First-principles data

CoB in #62 by GGA-PBEsol → lattice parameter a 5.079 Å, lattice constant b 3.050 Å, c lattice constant 3.882 Å; vs measured: a = 5.25, b = 3.042, c = 3.956 Å (powder X-ray diffraction, on the paper's own axes)
ScNiAl4 in Pmma by r²SCAN → width of the hyperbolic frequency range 0.00 eV, interband ε2 averaged over 800–2500 nm 37
ZrAs₂O₆F₂ in #164, 2 GPa by GW (G0W0@HSE06) → calculated minimum direct band gap 7.242 eV
Sn₃Ag₃Cu₄ in #156 by r²SCAN → reflectance R at λ = 589 nm 82.43 %, RI at 589 nm 1.155, Im(ñ) at 589 nm 4.652, RI at 193 nm 0.793, Im(ñ) at 193 nm 1.707
Ni₄La₂SbAs₃ in #115 by r²SCAN → calculated band-gap energy 0.00 eV
BiInTl₃Ba₄As₃ in #8 by HSE → calculated band-gap energy 1.10 eV
In2TeO6 in P321 by r²SCAN (remark: signs depend on the cell's orientation) → second-harmonic generation coefficient d11 -0.27 pm/V
InSr₂As₂ in #36 by r²SCAN+rVV10 → atomic volume 30.4 A^3/atom
TaNbNi2B2 in Amm2 by r²SCAN → free-carrier plasma energy without interband screening 3.47 eV, minimum unscreened ħω_p over polarizations 2.20 eV, lowest plasmon excitation energy 20.60 eV, fraction of incident sunlight absorbed by an opaque specimen 43 %, visible light transmittance of a 10 nm film 18 %, width of the hyperbolic frequency range 0.00 eV
BiPdS in P213 by r²SCAN → partial DOS of Bi 6s states at EF per eV and Bi atom 0.062, partial DOS of Bi 6p states at EF per eV and Bi atom 0.16, partial DOS of Pd 4d states at EF per eV and Pd atom 0.38, partial DOS of S 3p states at EF per eV and S atom 0.36
ScEuGe in #139 by r²SCAN → occupation n_4s per Ge atom 1.4, DOS-weighted average of E − EF over occupied Ge 4s states -8.09 eV, occupation n_4p per Ge atom 3.3, DOS-weighted average of E − EF over occupied Ge 4p states -1.83 eV
NiBa₂TeO₆ in #166 by r²SCAN+U and HSE06 (remark: has imaginary modes) → highest LO frequency of the IR-active modes 752 cm⁻¹